Simulation summary

According to a learned potential, on a structure that the potential relaxed and DFT didn't, Sc5ZrPt3Ag (space group P4mm) has a volume after relaxation with a machine-learning interatomic potential instead of DFT of 19.19 Å^3/atom, a MLFF formation energy E_form of the MLFF-optimised structure without DFT re-optimisation of -0.765 eV/atom and a machine-learned force field energy above the hull of competing phases (MLFF-optimised geometry, not optimised by DFT) of 116 meV/atom.
At the a learned potential, on a structure that the potential relaxed and DFT didn't level, hexagonal NaO (space group No. 194) shows a volume after relaxation with a machine-learning interatomic potential instead of DFT of 12.19 Å^3/atom, a MLFF formation energy E_form of the MLFF-optimised structure without DFT re-optimisation of -1.271 eV/atom and a machine-learned force field energy above the hull of competing phases (MLFF-optimised geometry, not optimised by DFT) of 14 meV/atom. Experiment gives Na2O2 (P-62m) a formation enthalpy of -504.6 kJ/mol, or -1.307 eV/atom (298 K). Experiment gives NaO (P-62m) a volume of 12.40 Å³/atom (diffraction).
At the a learned potential, on a structure that the potential relaxed and DFT didn't level, Na2PtP (space group R3m) shows a volume after relaxation with a machine-learning interatomic potential instead of DFT of 18.62 Å^3/atom, a MLFF formation energy E_form of the MLFF-optimised structure without DFT re-optimisation of -0.390 eV/atom and a machine-learned force field energy above the hull of competing phases (MLFF-optimised geometry, not optimised by DFT) of 101 meV/atom.
According to a learned potential, on a structure that the potential relaxed and DFT didn't, monoclinic Pt₂CrO₆ (space group No. 14) has a volume after relaxation with a machine-learning interatomic potential instead of DFT of 10.15 Å^3/atom, a MLFF formation energy E_form of the MLFF-optimised structure without DFT re-optimisation of -1.063 eV/atom and a machine-learned force field energy above the hull of competing phases (MLFF-optimised geometry, not optimised by DFT) of 2 meV/atom.
At the a learned potential, on a structure that the potential relaxed and DFT didn't level, Rb2W4O13 (space group P-1) shows a volume after relaxation with a machine-learning interatomic potential instead of DFT of 15.20 Å^3/atom, a MLFF formation energy E_form of the MLFF-optimised structure without DFT re-optimisation of -2.299 eV/atom and a machine-learned force field energy above the hull of competing phases (MLFF-optimised geometry, not optimised by DFT) of 6 meV/atom.
According to a learned potential, on a structure that the potential relaxed and DFT didn't, orthorhombic SrPdGe₂ (space group No. 63) has a volume after relaxation with a machine-learning interatomic potential instead of DFT of 21.24 Å^3/atom, a MLFF formation energy E_form of the MLFF-optimised structure without DFT re-optimisation of -0.666 eV/atom and a machine-learned force field energy above the hull of competing phases (MLFF-optimised geometry, not optimised by DFT) of 16 meV/atom.
At the a learned potential, on a structure that the potential relaxed and DFT didn't level, monoclinic NaBiB₂O₆ (space group No. 12) shows a volume after relaxation with a machine-learning interatomic potential instead of DFT of 10.63 Å^3/atom, a MLFF formation energy E_form of the MLFF-optimised structure without DFT re-optimisation of -1.791 eV/atom and a machine-learned force field energy above the hull of competing phases (MLFF-optimised geometry, not optimised by DFT) of 246 meV/atom.
According to a learned potential, on a structure that the potential relaxed and DFT didn't, trigonal ZnPtTeO₆ (space group No. 149) has a volume after relaxation with a machine-learning interatomic potential instead of DFT of 10.35 Å^3/atom, a MLFF formation energy E_form of the MLFF-optimised structure without DFT re-optimisation of -0.992 eV/atom and a machine-learned force field energy above the hull of competing phases (MLFF-optimised geometry, not optimised by DFT) of 124 meV/atom.
At the a learned potential, on a structure that the potential relaxed and DFT didn't level, monoclinic LaYBiO₂ (space group No. 12) shows a volume after relaxation with a machine-learning interatomic potential instead of DFT of 21.38 Å^3/atom, a MLFF formation energy E_form of the MLFF-optimised structure without DFT re-optimisation of -2.980 eV/atom and a machine-learned force field energy above the hull of competing phases (MLFF-optimised geometry, not optimised by DFT) of 6 meV/atom.
At the a learned potential, on a structure that the potential relaxed and DFT didn't level, CsTlMnI4 (space group I222) shows a volume after relaxation with a machine-learning interatomic potential instead of DFT of 43.05 Å^3/atom, a MLFF formation energy E_form of the MLFF-optimised structure without DFT re-optimisation of -1.043 eV/atom and a machine-learned force field energy above the hull of competing phases (MLFF-optimised geometry, not optimised by DFT) of 52 meV/atom.
According to a learned potential, on a structure that the potential relaxed and DFT didn't, tetragonal Mg₅Ga₃ (space group No. 140) has a volume after relaxation with a machine-learning interatomic potential instead of DFT of 20.06 Å^3/atom, a MLFF formation energy E_form of the MLFF-optimised structure without DFT re-optimisation of -0.099 eV/atom and a machine-learned force field energy above the hull of competing phases (MLFF-optimised geometry, not optimised by DFT) of 37 meV/atom.
At the a learned potential, on a structure that the potential relaxed and DFT didn't level, hexagonal CsBiCoO₄ (space group No. 173) shows a volume after relaxation with a machine-learning interatomic potential instead of DFT of 19.96 Å^3/atom, a MLFF formation energy E_form of the MLFF-optimised structure without DFT re-optimisation of -1.138 eV/atom and a machine-learned force field energy above the hull of competing phases (MLFF-optimised geometry, not optimised by DFT) of 211 meV/atom.
According to a learned potential, on a structure that the potential relaxed and DFT didn't, monoclinic Li₄Ba₃Ge₂N₆ (space group No. 12) has a volume after relaxation with a machine-learning interatomic potential instead of DFT of 14.58 Å^3/atom, a MLFF formation energy E_form of the MLFF-optimised structure without DFT re-optimisation of -0.547 eV/atom and a machine-learned force field energy above the hull of competing phases (MLFF-optimised geometry, not optimised by DFT) of 102 meV/atom.
According to a learned potential, on a structure that the potential relaxed and DFT didn't, orthorhombic NiBe₃B (space group No. 63) has a volume after relaxation with a machine-learning interatomic potential instead of DFT of 7.66 Å^3/atom, a MLFF formation energy E_form of the MLFF-optimised structure without DFT re-optimisation of -0.062 eV/atom and a machine-learned force field energy above the hull of competing phases (MLFF-optimised geometry, not optimised by DFT) of 187 meV/atom.
At the a learned potential, on a structure that the potential relaxed and DFT didn't level, tetragonal Y₂Zr₂TcH₆ (space group No. 139) shows a volume after relaxation with a machine-learning interatomic potential instead of DFT of 11.76 Å^3/atom, a MLFF formation energy E_form of the MLFF-optimised structure without DFT re-optimisation of -0.610 eV/atom and a machine-learned force field energy above the hull of competing phases (MLFF-optimised geometry, not optimised by DFT) of 46 meV/atom.
At the a learned potential, on a structure that the potential relaxed and DFT didn't level, ErMnC2 (space group Pnma) shows a volume after relaxation with a machine-learning interatomic potential instead of DFT of 11.41 Å^3/atom, a MLFF formation energy E_form of the MLFF-optimised structure without DFT re-optimisation of -0.135 eV/atom and a machine-learned force field energy above the hull of competing phases (MLFF-optimised geometry, not optimised by DFT) of 216 meV/atom.